First-principles data

- FeScO3 [R-3]: r²SCAN+U largest atomic magnetic moment 3.98 μB, net magnetization 0.00 T, magnetic energy difference ΔE = E_other − E_FM (lowest-energy other order) -6 meV per magnetic atom; vs measured: FeScO3 (R3c): ordered moment 3.71 μB (for Fe, roughly, at 5 K)